We ran r²SCAN+rVV10 on Hg2Zn3O5 in P-3m1 and found that its volume is 11.2 Å³ per atom.
When tetragonal ZnSnP2 in P-4m2, tetragonal (at 600 K) is calculated with r2SCAN, the lattice thermal conductivity within one 100 nm grain (a) is 9.4 W/(m K), the lattice thermal conductivity within one 100 nm grain (b) is 9.4 W/(m K) and the lattice thermal conductivity within one 100 nm grain (c) is 7.6 W/(m K).
We ran MACE-MPA-0 (machine-learned potential) on tetragonal LuPO4 in P4/nbm, tetragonal and found that its shear modulus (Hill average) is 69.21 GPa, its Young's modulus (Hill average) is 181.8 GPa, its elastic constant C11 is 198.7 GPa, its elastic constant C12 is 157.7 GPa, its elastic constant C13 is 110.3 GPa and its elastic constant C33 is 316.2 GPa. Experimentally, LuPO4 (I41/amd) has a shear modulus of 73.3 GPa (Hill average of elastic constants measured by Brillouin scattering) and a Young's modulus of 192.1 GPa (Hill average of elastic constants measured by Brillouin scattering).
When RuOF3 in P212121 (at 600 K) is calculated with r2SCAN, the cubic forces at classical thermal displacements percent of harmonic is 22, the four phonon percent of heat carrying phonons scattering is 20 and the tunnelling percent of conductivity is 16.
We ran r2SCAN on a neutral La vacancy defect (VLa) in orthorhombic LaPdCd2 in Cmcm, orthorhombic (La-rich) and found that its formation energy is 3.00 eV.
We ran r2SCAN on monoclinic MgAg2Au2 in C2/m, monoclinic and found that its elastic constant (C46) is -3.1 GPa.
We ran r²SCAN+U on kosmochlor (NaCrSi2O6) and found that its elastic constant (C44) is 75.1 GPa, its elastic constant (C55) is 58.3 GPa, its elastic constant (C66) is 103 GPa, its elastic constant (C15) is 15.3 GPa, its elastic constant (C25) is 8.4 GPa and its elastic constant (C35) is 11.9 GPa.
We ran r2SCAN on orthorhombic Mg6Ge2Si in Immm, orthorhombic and found that its nearest neighbours (Mg–Ge) is 2.75 Å and its nearest neighbours (Mg–Si) is 2.75 Å.
We ran r2SCAN on rhombohedral Sc4CoRh2Zn in R-3m, rhombohedral and found that its mean Bader basin volume (Sc) is 10.7 Å³, its mean Bader basin volume (Co) is 19.5 Å³, its mean Bader basin volume (Rh) is 26.1 Å³ and its mean Bader basin volume (Zn) is 19.7 Å³.
When RbGdCl4 in P2/c is calculated with HSE06, the calculated least direct gap is 6.16 eV.
When monoclinic BaFe2Cl8 in C2/c, monoclinic is calculated with r²SCAN+U+rVV10, the field gradient Vzz (Ba) is 3.98 ×10²¹ V/m², the field gradient's asymmetry (Ba) is 0.59, the quadrupole coupling size (Ba) is 22.7 MHz, the highest NQR line (Ba) is 12.0 MHz, the field gradient Vzz (Fe) is 1.42 ×10²¹ V/m² and the field gradient's asymmetry (Fe) is 0.59.
When α-Al(110)/InSe(0001) [P-6m2] is calculated with r²SCAN+rVV10, the shortest distance across is 2.85 Å and the interface dipole is -0.0786 eV.
We ran PBEsol on rhombohedral MgSe in R3m, rhombohedral (-1.6% uniaxial strain along [1-100]) and found that its lowest optical phonon at the zone centre (negative if imaginary) is 45.65 cm⁻¹, its mean lattice thermal conductivity at 300 K is 13.02 W/(m K), its lattice thermal conductivity across the c axis at 300 K is 13.43 W/(m K), its lattice thermal conductivity along the c axis at 300 K is 12.20 W/(m K) and its mean lattice thermal conductivity at 300 K with a single isotope of each element is 13.83 W/(m K).
We ran HSE06 on an At vacancy defect (VAt) in monoclinic Cs2ZnAt4 in P21/m, monoclinic (site 4f at 0.45 0.51 0.71) (remark: further charges may be stable) and found that its transition level above valence band (+1/-1) is 2.26 eV and its transition level below conduction band (+1/-1) is 0.80 eV.
When orthorhombic TaNbRhPt in Pmmm, orthorhombic is calculated with r2SCAN, the field gradient Vzz (Nb) is -0.78 ×10²¹ V/m².
When orthorhombic ordered ScGa1.5Al0.5 in Fmmm, orthorhombic is calculated with r2SCAN, the nearest neighbours (Ga–Al) is 2.49 Å, the nearest neighbours (Ga–Ga) is 2.49 Å, the nearest neighbours (Sc–Ga) is 2.97 Å and the nearest neighbours (Sc–Al) is 2.98 Å.
We ran r²SCAN+rVV10 on K2PrCl5 in Pnma and found that its shear modulus is 13.6 GPa, its Young's modulus is 34.3 GPa, its Poisson ratio is 0.26, its density is 3.03 g/cm³, its hydrostatic bulk modulus is 22.8 GPa and its universal anisotropy index is 0.41.
We ran r2SCAN on monoclinic LiSr2Fe2N3 in C2/c, monoclinic and found that its energy above hull is 0.0 meV/atom, its cohesive energy is 4.31 eV/atom and its density is 4.56 g/cm³.
When orthorhombic WMoIrCo in Pmmm, orthorhombic (+1.2% biaxial strain in the (001) plane) is calculated with PET-OMat-S (machine-learned potential), the volume is 14.3 Å³ per atom.
When triclinic Sr2V2O7 in P-1, triclinic (at 300 K) is calculated with r2SCAN, the lattice thermal conductivity is 1.8 W/(m K), the isotopically pure lattice thermal conductivity is 1.8 W/(m K), the lattice thermal conductivity in 100 nm grains is 1.5 W/(m K), the lattice thermal diffusivity is 0.82 mm²/s, the isochoric heat capacity is 2.18 MJ/(m³ K) and the heat capacity weighted anharmonic linewidth percent of frequency is 3.6.
We ran r²SCAN+U on monoclinic CaMn3V4O12 in C2/m, monoclinic and found that its elastic constant (C11) is 373 GPa, its elastic constant (C12) is 146 GPa, its elastic constant (C13) is 146 GPa, its elastic constant (C22) is 318 GPa, its elastic constant (C23) is 137 GPa and its elastic constant (C33) is 356 GPa.
When a defect pair of an Y substitutional on Zr and an interstitial F atom (Y_Zr–F_i) in monoclinic ZrO2 is calculated with r2SCAN (remark: Y_Zr–F_i(0) can rearrange into a lower defect; the host may rearrange around Y_Zr–F_i(0); Y_Zr–F_i can rearrange into a lower defect), the transition level above valence band (0/-2) is 1.02 eV.
When a (11-23) slab of hexagonal ZrPdZn in P63/mmc, hexagonal is calculated with r2SCAN, the work function is 3.82 eV.
When triclinic Co5Ni4Pt in P1, triclinic is calculated with r2SCAN, the states at the Fermi level is 0.89 per eV per atom.
We ran r²SCAN+U on MgMn5Cr(PO4)6 in P1 and found that its electron mass (at 3° from [011]) is 8.7 m_e and its electron mass (at 4° from [01−1]) is 16 m_e.
We ran r²SCAN+rVV10 on monoclinic SbBO3 in P21/c, monoclinic (at 300 K) and found that its median free path (heat carriers) is 12 nm, its median speed (heat carriers) is 2.3 km/s and its median lifetime (heat carriers) is 4.9 ps.
We ran PBEsol on Sc2HfInC in P4/mmm (+1% uniaxial strain along [110]) and found that its density of states within about 0.2 eV of the Fermi level is 0.409 states/eV per atom, its energy relative to the unstrained cell is 1.167 meV/atom and its uniaxial stress, positive in tension is 2.047 GPa.
When monoclinic Cs4Al2O4(O2) in C2/m, monoclinic is calculated with r²SCAN0, the calculated band gap is 3.91 eV.
When cubic Bi13O20 in I23, cubic is calculated with r2SCAN, the rms displacement along one axis at 0 K (Bi) is 0.034 Å and the rms displacement along one axis at 0 K (O) is 0.065 Å.
We ran r²SCAN+U on orthorhombic BaNiO2 in Cmcm, orthorhombic and found that its strongest infrared line is 484 cm-1, its strongest infrared line's intensity is 565 km/mol, its total infrared intensity is 1694 km/mol and its highest polar longitudinal frequency is 628 cm-1.
We ran r²SCAN+U on monoclinic CuMn2SnCl8 in P2/m, monoclinic and found that its formation energy is -1.22 eV per atom.
We ran LDA on tetragonal BaPtSnGe2 in I4mm, tetragonal and found that its volume is 22.4 Å³ per atom.